{"formula": "SnTe (tin(II) telluride)", "sg": "F-43m, no. 216", "experimental value": "SnTe (rock salt, Fm-3m): band gap = 0.18 eV", "xc": "OFR2", "remark": "doubtful: the gap is so narrow that the bands may be crossed or inverted", "calculated band-gap energy [eV]": 0.1}
{"formula": "Zn3Ni3Sb4O16", "sg": "P21/c, no. 14", "xc": "r2SCAN+U", "calculated band-gap energy [eV]": 1.2}
{"formula": "YSc2MgC (yttrium scandium magnesium carbide)", "sg": "P4/mmm, no. 123", "xc": "DFT (r2SCAN)", "calculated band-gap energy [eV]": 0.0}
{"formula": "Pd2B (palladium boride)", "sg": "Pnnm, no. 58", "case": "ε_[010] = -0.8%, uniaxial", "xc": "AM05", "calculated band-gap energy [eV]": 0.0}
{"formula": "LiAg3HfTe4 (lithium silver hafnium telluride)", "sg": "P-43m, no. 215", "xc": "hybrid DFT (HSE06)", "calculated band-gap energy [eV]": 2.4}
{"formula": "RbSb (rubidium antimonide)", "sg": "P21/c, no. 14", "experimental value": "RbSb (phase not stated): band gap = 0.88 eV", "xc": "hybrid DFT (HSE06)", "calculated band-gap energy [eV]": 1.2}
{"formula": "chalcopyrite MgSiP2", "sg": "I-42d", "experimental value": "band gap = 2.03 eV (chalcopyrite)", "xc": "hybrid DFT (HSE06)", "calculated band-gap energy [eV]": 2.0}
{"formula": "Ni2B (dinickel boride)", "sg": "I4/mcm, no. 140", "case": "4.5 GPa", "experimental value": "Ni2B (I4/mcm) at ambient pressure: band gap = 0 eV (metallic, no gap)", "xc": "AM05", "calculated band-gap energy [eV]": 0.0}
{"formula": "C12H7FO3", "sg": "P-1, no. 2", "xc": "hybrid DFT (HSE06)", "calculated band-gap energy [eV]": 3.4}
{"formula": "HfTi2Ni4As4 (hafnium titanium nickel arsenide)", "sg": "Pm, no. 6", "xc": "hybrid DFT (HSE06)", "calculated band-gap energy [eV]": 0.0}
{"formula": "stibivanite-2O (VSb2O5)", "xc": "hybrid DFT (HSE06)", "calculated band-gap energy [eV]": 3.6}
{"formula": "Si16S31", "sg": "P1, no. 1", "xc": "hybrid DFT (HSE06)", "calculated band-gap energy [eV]": 3.0}
{"formula": "ZrMn6Sn4Ge2 (zirconium manganese tin germanide)", "sg": "P6/mmm, no. 191", "xc": "DFT (r2SCAN)", "calculated band-gap energy [eV]": 0.0}
{"formula": "NaLiRaSnSe4", "sg": "I-4, no. 82", "case": "-2.4% biaxial strain in (001), no Poisson relaxation", "xc": "hybrid DFT (HSE06)", "calculated band-gap energy [eV]": 3.0}
{"formula": "Ta2Ni2Zn", "sg": "P4/mbm", "xc": "DFT (r2SCAN)", "calculated band-gap energy [eV]": 0.0}
{"formula": "BaMoRuP2 (barium molybdenum ruthenium phosphide)", "sg": "I-4m2, no. 119", "xc": "hybrid DFT (HSE06)", "calculated band-gap energy [eV]": 0.0}
{"formula": "La4In intermetallic", "sg": "P21/c, no. 14", "xc": "DFT (r2SCAN)", "calculated band-gap energy [eV]": 0.0}
{"formula": "NiO", "sg": "Fm-3m", "case": "on the r2SCAN+U structure", "experimental value": "band gap = 4.3 eV (rocksalt (cubic))", "xc": "hybrid DFT (HSE06)", "calculated band-gap energy [eV]": 4.5}
{"formula": "Lu2TaNbO8", "sg": "I-4", "xc": "WC", "calculated band-gap energy [eV]": 3.8}
{"formula": "H4B2O4 (bis-boronic acid)", "sg": "P21/c, no. 14", "xc": "hybrid DFT (HSE06)", "calculated band-gap energy [eV]": 6.3}
{"formula": "KTl3In2Br6 (potassium thallium indium bromide)", "sg": "C2/m, no. 12", "xc": "hybrid DFT (HSE06)", "calculated band-gap energy [eV]": 2.6}
{"formula": "CaAgGaAl2 intermetallic", "sg": "I4mm, no. 107", "xc": "DFT (r2SCAN)", "calculated band-gap energy [eV]": 0.0}
{"formula": "Co2Ni2Cu3 intermetallic", "sg": "Imm2, no. 44", "xc": "HISS", "calculated band-gap energy [eV]": 0.0}
{"formula": "B1 rubidium fluoride", "experimental value": "band gap = 10.3 eV (NaCl structure)", "xc": "RPBE", "calculated band-gap energy [eV]": 5.4}
{"formula": "LaPt4Zn2 intermetallic", "sg": "I4/mmm, no. 139", "xc": "DFT-PBEsol", "calculated band-gap energy [eV]": 0.0}
{"formula": "SrCa7Ni4 intermetallic", "sg": "P1, no. 1", "xc": "DFT-PBEsol", "calculated band-gap energy [eV]": 0.0}
{"formula": "bismuthinite (bismuth(III) sulfide)", "experimental value": "band gap = 1.3 eV (orthorhombic)", "xc": "HSE06+D3(BJ)", "calculated band-gap energy [eV]": 2.0}
{"formula": "TiPO4 (titanium(III) phosphate)", "sg": "Pnma, no. 62", "xc": "r2SCAN+U", "calculated band-gap energy [eV]": 1.9}
{"formula": "BaMg5P4 (barium magnesium phosphide)", "sg": "P-3m1, no. 164", "xc": "DFT-PBEsol", "calculated band-gap energy [eV]": 0.8}
{"formula": "Sr2AgTcO6 (strontium silver technetium oxide)", "sg": "P21/c, no. 14", "xc": "DFT (r2SCAN)", "calculated band-gap energy [eV]": 0.6}
{"formula": "C6F4I2", "sg": "P21/c, no. 14", "case": "+1% (001) biaxial strain", "xc": "DD-r2SCANH", "calculated band-gap energy [eV]": 5.6}
{"formula": "YBiO2Se", "sg": "Cmcm, no. 63", "case": "+2.4% biaxial strain in (100), no Poisson relaxation", "xc": "TASK", "calculated band-gap energy [eV]": 2.4}